MgCdZnSe₃ (space group P3m1) | DFT-PBE (remark: doubtful) | static permittivity: 9.9
Na₇Lu₃Ti₂O₁₂ (space group P2) | DFT-HSE06 | static permittivity: 18.5
PbHgSnTe₃ (space group R3m) | r²SCAN+rVV10 | static permittivity: 46.5
zirconia (space group P4₂/nmc), under uniaxial strain of +2% in the [110] direction, other dimensions fixed | DFT-PBEsol | static permittivity: 76.0 [experimental value: unstrained ZrO2 (tetragonal, P42/nmc): static permittivity 26 (ceramic, 298 K, at 100 kHz)]
lead(II) oxide (space group P2₁/m) | r²SCAN+rVV10 | static permittivity: 34.2 [experimental value: PbO (tetragonal, P4/nmm): static permittivity 25.9 (298 K)]
Al2VO4(PO4) (space group Amm2) | DFT-r2SCAN | static permittivity: 9.1
Cs₂PtH₃F₃ (space group Fmm2) | DFT-PBEsol | static permittivity: 6.5
TlAu(CN)₄ (space group C2/m) | DFT-r2SCAN | static permittivity: 8.6
InGaAlP₃ (space group P3m1) | DFT-PBE (remark: doubtful) | static permittivity: 12.7
Li4AsH (space group I41/a), -0.75% uniaxial strain along [001] | DFT-PBEsol | static permittivity: 23.3
magnesium oxide | DFT-PBEsol | static permittivity: 10.0 [experimental value: static permittivity 9.83 (300 K, capacitance at 1 kHz)]
Ga2S3 (space group Cmc21) | r²SCAN+rVV10 | static permittivity: 8.9 [experimental value: Ga2S3 (γ, F-43m): static permittivity 7.5 (298 K, infrared reflectivity)]
gallium oxybromide (space group Pmmn) | r²SCAN+rVV10 | static permittivity: 11.2
AlBN₂ (space group P3m1) | AM05 | static permittivity: 10.2
WPo₃O₉ (space group P6₃) | r²SCAN+rVV10 | static permittivity: 103.0
InAlN2 (space group P3m1) | DFT-PBEsol (remark: doubtful) | static permittivity: 10.9
CdZnS2 (space group P3m1), -3.6% uniaxial strain along [0001] | DFT-PBEsol | static permittivity: 9.3
MgZnO₂ (space group P4̄m2), under biaxial strain of +2% in the (001) plane, other dimensions fixed | DFT-PBE | static permittivity: 8.3
CdI2-type MgBr2 (space group P-3m1), -0.5% biaxial strain in the (0001) plane | PBE+D3(BJ) | static permittivity: 6.2
bismuth sulfoiodide (space group Pnma) | r²SCAN+rVV10 | static permittivity: 23.4
MgUB₂O₇ (space group Pbcm) | DFT-r2SCAN | static permittivity: 6.8
rock-salt BaSe (space group Fm-3m) | DFT (LDA) | static permittivity: 13.5 [experimental value: static permittivity 10.7]
Rb₃LuGe₃O₉ (space group P1) | DFT-r2SCAN | static permittivity: 9.3
Zn₄Si₃GeN₈ (space group P1) | DFT-r2SCAN | static permittivity: 9.2
ZrNbNO3 (space group P21) | DFT-PBEsol | static permittivity: 24.1
silver tricyanomethanide (space group Ima2) | DFT-r2SCAN | static permittivity: 5.6
ZrVF6 (space group Fm-3m) | PBE+U | static permittivity: 5.0
Ra₂MgF₆ (space group P3̄m1) | DFT-r2SCAN | static permittivity: 11.5
BaCaTi₂O₆ (space group R3) | DFT-r2SCAN | static permittivity: 47.9
GeSi₅N₈ (space group I4̄), 8 GPa | DFT-PBEsol | static permittivity: 9.9
sodium hydride (space group F4̄3m) | DFT-r2SCAN | static permittivity: 5.7
ZrTi₂S₆ (space group P2₁/m) | r²SCAN+rVV10 | static permittivity: 72.0